Experimental results

[lab-measured] Sm (hcp-4 (dhcp), P63/mmc, 4 atoms per cell, 298 K): cell volume V = 132.2 Å³
[lab-measured] CeIrIn5 (HoCoGa5 type, P4/mmm, 7 atoms per cell): cell volume V = 163.6 Å³
[lab-measured] YbSbPt (half-Heusler MgAgAs type, F-43m, Z = 4, single crystal, X-ray diffraction): cell volume V = 269.9 Å³
[lab-measured] Nd2O3 (D5_3 (bixbyite type), Ia-3, 80 atoms per cell, diffraction): cell volume V = 1357 Å³
[lab-measured] MgNi2Sn (Fm-3m, Z = 4, diffraction): cell volume V = 226.6 Å³
[lab-measured] TmN (Fm-3m, 8 atoms per cell, powder): cell volume V = 110.6 Å³
[lab-measured] U3Si (body-centered tetragonal, I4/mcm, 16 atoms per cell, X-ray diffraction): cell volume V = 314.2 Å³
[lab-measured] NaMnCrF6 (P321, Z = 3, diffraction): cell volume V = 350.4 Å³
[lab-measured] H16PdC4N2Cl4O2 (P21/c, Z = 2, 173 K, diffraction): cell volume V = 614 Å³
[lab-measured] LiFe2F6 (P42nm, Z = 2, diffraction): cell volume V = 204.1 Å³
[lab-measured] KNbO3 (cubic perovskite, Pm-3m, 5 atoms per cell): cell volume V = 64.34 Å³
[lab-measured] Zr6FeSb2 (P-62m, 9 atoms per cell, polycrystal, powder XRD): cell volume V = 190.6 Å³